AgBaP (P6₃/mmc) was studied in r²SCAN, where its lowest Γ-point phonon frequency excluding acoustic modes (imaginary reported as negative) equals 69.19 cm-1, its average linear CTE at 300 K equals 14.81 10⁻⁶/K, its CTE perpendicular to c at 300 K equals 14.05 10⁻⁶/K, its α_c at 300 K equals 16.33 10⁻⁶/K, its overall Grueneisen parameter (T = 300 K) equals 1.617 and its C_P(T = 300 K) equals 73.44 J/(mol K). arsenopyrite (FeAsS) (at a pressure of 4.5 GPa) was studied in PET-OMAD-S (machine-learned potential), where its lowest Γ-point phonon frequency excluding acoustic modes (imaginary reported as negative) equals 141.9 cm-1, its average linear CTE at 300 K equals 7.356 10⁻⁶/K, its overall Grueneisen parameter (T = 300 K) equals 1.444, its C_P(T = 300 K) equals 63.63 J/(mol K) and its 298.15 K entropy equals 60.75 J/(mol K). Experimentally, FeAsS (P21/c) at ambient pressure has a linear thermal expansion coefficient of 10.3 10⁻⁶/K (300 to 673 K, in situ synchrotron X-ray diffraction), a heat capacity of 68.43 J/(mol K) (298.15 K, calorimetry from 5 K to above 600 K) and a standard entropy of 68.49 J/(mol K) (298.15 K, integrated low-temperature calorimetric heat capacity). Within r²SCAN, Mg₂Ca₆N (Fm3̄m) is found to have a lowest Γ-point phonon frequency excluding acoustic modes (imaginary reported as negative) of 50.40 cm-1, an average linear CTE at 300 K of 16.41 10⁻⁶/K, an overall Grueneisen parameter (T = 300 K) of 1.080, a C_P(T = 300 K) of 219.42 J/(mol K) and a 298.15 K entropy of 307.08 J/(mol K). Within PET-OMAD-S (machine-learned potential), MoTa (Cmmm) is found to have a lowest Γ-point phonon frequency excluding acoustic modes (imaginary reported as negative) of 158.8 cm-1, an average linear CTE at 300 K of 6.189 10⁻⁶/K, an overall Grueneisen parameter (T = 300 K) of 1.688, a C_P(T = 300 K) of 47.76 J/(mol K) and a 298.15 K entropy of 66.68 J/(mol K). Within r²SCAN, GaSc₃O (Pm3̄m) is found to have a lowest Γ-point phonon frequency excluding acoustic modes (imaginary reported as negative) of 148.5 cm-1, an average linear CTE at 300 K of 10.92 10⁻⁶/K, an overall Grueneisen parameter (T = 300 K) of 1.634, a C_P(T = 300 K) of 113.55 J/(mol K) and a 298.15 K entropy of 134.65 J/(mol K). Within PET-OMAD-S (machine-learned potential), ordered Al₀.₄Ga₀.₆N (Imm2) is found to have a lowest Γ-point phonon frequency excluding acoustic modes (imaginary reported as negative) of 125.5 cm-1, an average linear CTE at 300 K of 3.604 10⁻⁶/K, an overall Grueneisen parameter (T = 300 K) of 0.789, a C_P(T = 300 K) of 33.98 J/(mol K) and a 298.15 K entropy of 29.18 J/(mol K). Within PBEsol, SnAgPd₂ (Fm3̄m) is found to have a lowest Γ-point phonon frequency excluding acoustic modes (imaginary reported as negative) of 120.9 cm-1, an average linear CTE at 300 K of 14.19 10⁻⁶/K, an overall Grueneisen parameter (T = 300 K) of 2.671, a C_P(T = 300 K) of 101.12 J/(mol K) and a 298.15 K entropy of 167.16 J/(mol K). CdAu₂SiTe₄ (I4̄2m) was studied in PBEsol, where its lowest Γ-point phonon frequency excluding acoustic modes (imaginary reported as negative) equals 18.37 cm-1, its average linear CTE at 300 K equals 4.325 10⁻⁶/K, its overall Grueneisen parameter (T = 300 K) equals 0.538, its C_P(T = 300 K) equals 192.08 J/(mol K) and its 298.15 K entropy equals 375.68 J/(mol K). Al₃Ta (P4/mmm) was studied in PBEsol, where its lowest Γ-point phonon frequency excluding acoustic modes (imaginary reported as negative) equals 79.85 cm-1, its average linear CTE at 300 K equals 11.97 10⁻⁶/K, its CTE perpendicular to c at 300 K equals 11.77 10⁻⁶/K, its α_c at 300 K equals 12.39 10⁻⁶/K, its overall Grueneisen parameter (T = 300 K) equals 1.749 and its C_P(T = 300 K) equals 93.88 J/(mol K). In experiments on Al3Ta (I4/mmm), the linear thermal expansion coefficient is 11.7 10⁻⁶/K. Within PBEsol, InTi (Pmma) is found to have a lowest Γ-point phonon frequency excluding acoustic modes (imaginary reported as negative) of 79.01 cm-1, an average linear CTE at 300 K of 12.22 10⁻⁶/K, an overall Grueneisen parameter (T = 300 K) of 1.745, a C_P(T = 300 K) of 49.98 J/(mol K) and a 298.15 K entropy of 71.32 J/(mol K). Within PET-OMAD-S (machine-learned potential), AuInSn (F-43m) is found to have a lowest Γ-point phonon frequency excluding acoustic modes (imaginary reported as negative) of 111.0 cm-1, an average linear CTE at 300 K of 22.61 10⁻⁶/K, an overall Grueneisen parameter (T = 300 K) of 2.693, a C_P(T = 300 K) of 77.52 J/(mol K) and a 298.15 K entropy of 148.89 J/(mol K). Within PET-OMAD-S (machine-learned potential), Al₇Ru (P4/mmm) is found to have a lowest Γ-point phonon frequency excluding acoustic modes (imaginary reported as negative) of 89.65 cm-1, an average linear CTE at 300 K of 16.38 10⁻⁶/K, an overall Grueneisen parameter (T = 300 K) of 2.040, a C_P(T = 300 K) of 185.76 J/(mol K) and a 298.15 K entropy of 217.44 J/(mol K). Within PBEsol, L21 AlNi₂Ta is found to have a lowest Γ-point phonon frequency excluding acoustic modes (imaginary reported as negative) of 127.5 cm-1, an average linear CTE at 300 K of 9.932 10⁻⁶/K, an overall Grueneisen parameter (T = 300 K) of 2.064, a C_P(T = 300 K) of 96.32 J/(mol K) and a 298.15 K entropy of 135.96 J/(mol K). Within PET-OMAD-S (machine-learned potential), cristobalite-type BPO₄ is found to have a lowest Γ-point phonon frequency excluding acoustic modes (imaginary reported as negative) of 222.1 cm-1, an average linear CTE at 300 K of 3.570 10⁻⁶/K, a CTE perpendicular to c at 300 K of 5.705 10⁻⁶/K, an α_c at 300 K of -0.699 10⁻⁶/K, an overall Grueneisen parameter (T = 300 K) of 0.266 and a C_P(T = 300 K) of 80.16 J/(mol K). In experiments on it, the linear thermal expansion coefficient is 9.4 10⁻⁶/K (powder, 298 to 1173 K, high-temperature X-ray diffraction), the linear thermal expansion coefficient is 12.9 10⁻⁶/K (powder, in the basal plane, 298 to 1173 K, high-temperature X-ray diffraction) and the linear thermal expansion coefficient is 2.1 10⁻⁶/K (low-cristobalite type, along c, 298 to 1173 K, powder XRD). Within PBEsol, chalcopyrite MgSiN2 (I-42d) is found to have a lowest Γ-point phonon frequency excluding acoustic modes (imaginary reported as negative) of 292.0 cm-1, an average linear CTE at 300 K of 3.182 10⁻⁶/K, an overall Grueneisen parameter (T = 300 K) of 0.704, a C_P(T = 300 K) of 61.84 J/(mol K) and a 298.15 K entropy of 45.48 J/(mol K). When MgSiN2 (Pna21) is measured, the linear thermal expansion coefficient is 3.82 10⁻⁶/K (polycrystal, 300 K) and the heat capacity is 61.72 J/(mol K) (polycrystal, 300 K, adiabatic calorimetry). CaBaTi2O6 (Amm2) was studied in PET-OMAD-S (machine-learned potential), where its lowest Γ-point phonon frequency excluding acoustic modes (imaginary reported as negative) equals 90.00 cm-1, its average linear CTE at 300 K equals 8.270 10⁻⁶/K, its overall Grueneisen parameter (T = 300 K) equals 0.619, its C_P(T = 300 K) equals 199.8 J/(mol K) and its 298.15 K entropy equals 209.5 J/(mol K).